Bi's first ionization potential is 703 kJ/mol.

The first ionization potential of the Po atom is 812 kJ/mol.

What is the first ionization potential of At? It is 899 kJ/mol.

For Rn, the first ionization potential is 1037 kJ/mol.

The first ionization potential of Fr is 393 kJ/mol.

Ra's first ionization potential is 509 kJ/mol.